According to r2SCAN, trigonal Mg$_3$Rh$_2$Pt in P$\bar{3}$m1, trigonal has a resistivity times mean free path along worst axis of 12.0 ×10⁻¹⁶ Ω m². At the r2SCAN with HSE06 band edges level, a gallium vacancy defect (Vac$_{Ga}$) in cubic GaAl$_3$N$_4$ in P$\bar{4}$3m, cubic (optimal growth conditions for forming the defect) shows a formation energy with Fermi level at valence band top (charge +3) of 5.00 eV, a formation energy with Fermi level at valence band top (charge +2) of 6.41 eV, a formation energy with Fermi level at valence band top (charge -2) of 12.09 eV and a formation energy with Fermi level at valence band top (charge -3) of 15.63 eV. According to r2SCAN, cubic CoAsS in P2$_1$3, cubic has an energy relative to the Pca21 structure of 4.82 meV/atom. At the RPBE level, the (20-1) surface of Ba3CuAg in C2/m shows an adsorption energy of N by RPBE of -0.36 eV. At the revPBE0 level, rhombohedral Tl$_3$SO$_3$F$_3$ in R3, rhombohedral shows a calculated smallest direct gap of 3.936 eV and a median energy of the optical transitions of 8.655 eV. According to r2SCAN with HSE06 band edges, B vacancy in LiB13C2 in Imma (site 4e at 0 0.25 0.86) (remark: further charges may be stable) has a zero phonon line (electron capture at charge 0) of 2.36 eV, a relaxation energy (electron capture at charge 0) of 0.59 eV, a mean phonon energy (electron capture at charge 0) of 54 meV, a lower bound on the Huang Rhys factor (electron capture at charge 0) of 10.9, a classical barrier to nonradiative capture (electron capture at charge 0) of 1.32 eV and an emission peak if radiative (electron capture at charge 0) of 1.77 eV. At the r2SCAN+U shifted to the HSE06 gap level, monoclinic Sr$_2$Mn(OH)$_6$ in P2$_1$/c, monoclinic shows an onset of direct absorption at 1 per μm of 4.95 eV, a calculated onset above band gap of 1.11 eV, an onset of direct absorption at 10 per μm of 6.48 eV, a direct absorption at 589 nm of 0.00 per μm and an efficiency of an ideal solar cell 0.5 μm thick by direct absorption of 0.0 %. According to r2SCAN+U, trigonal KPuTiO$_6$ in P$\bar{3}$1c, trigonal has a calculated band gap of 1.99 eV. According to r2SCAN, monoclinic Pd$_6$Zn$_2$Bi in C2/m, monoclinic has a volume of 16.1 Å³ per atom. At the r2SCAN+rVV10 level, a random alloy of Bi1.5In0.5Se3 in R-3m shows a mean nearest neighbour distances (Bi–Se) of 2.96 Å and a mean nearest neighbour distances (In–Se) of 2.82 Å. Experiment gives CrTe1.6 (alloy, C2/m) a saturation moment per atom of 0.9231 μB (saturation magnetization). At the r2SCAN+rVV10 level, trigonal Cr$_5$Te$_8$ in P$\bar{3}$m1, trigonal shows a net magnetic moment of 1.11 μB per atom. At the r2SCAN level, L10 TiIr shows a density of states within about 0.2 eV of the Fermi level of 0.880 states/eV per atom and a mean Fermi velocity of 4.481 10⁵ m/s. According to TASK, tetragonal SrNa$_2$SiTe$_4$ in I$\bar{4}$2m, tetragonal has a hole mass (harmonic mean over directions) of 0.792 m_e. At the HSE06 level, triclinic SrAl$_2$(P$_2$O$_7$)$_2$ in P$\bar{1}$, triclinic shows a calculated band gap of 7.28 eV. According to PBE0, a silicon–tantalum defect pair (Si$_{Hf}$–Ta$_{Hf}$) in HfZrO$_4$ in Pc, monoclinic (chemically ordered alloy) (remark: some electrons of Si_Hf–Ta_Hf(-2) may be the host's own) has a transition level above valence band (-1/-2) of 5.51 eV. At the r2SCAN level, tetragonal Rh$_5$IrPt$_4$ in P4/mmm, tetragonal shows a plasma frequency of 6.87 eV, a rms Fermi velocity of 4.41 ×10⁵ m/s, a resistivity times mean free path of 5.11 ×10⁻¹⁶ Ω m², a lowest plasma frequency of 5.72 eV, a highest plasma frequency of 7.37 eV and a resistivity times mean free path along best axis of 4.35 ×10⁻¹⁶ Ω m².